Formula & Symmetry & Method & Remark & Result & measured \\
\hline
Ba$_{4}$Sr$_{2}$Mg$_{2}$MnTiMo$_{2}$O$_{18}$ & Immm & r2SCAN+U & - & highest magnetic moment on any atom 2.59 Bohr magnetons; magnetic polarization J 0.00 T; energy gain of the FM state over the most stable alternative spin configuration -3 meV per magnetic atom & - \\
BaCaFe$_{4}$O$_{7}$ & Cc & r2SCAN+U & - & highest magnetic moment on any atom 3.70 Bohr magnetons; magnetic polarization J 0.00 T; energy gain of the FM state over the most stable alternative spin configuration -106 meV per magnetic atom & - \\
monoclinic copper difluoride & P2$_{1}$/c & r²SCAN & - & highest magnetic moment on any atom 0.74 Bohr magnetons; magnetic polarization J 0.00 T; energy gain of the FM state over the most stable alternative spin configuration -26.9 meV per magnetic atom & ordered moment = 0.75 μB (for Cu, at 1.9 K, by neutron diffraction, on a powder) \\
WAl$_{31}$Bi$_{16}$P$_{16}$ & C2 & r2SCANh & the magnetic order is undecided & highest magnetic moment on any atom 0.57 Bohr magnetons; magnetic polarization J 0.01 T & - \\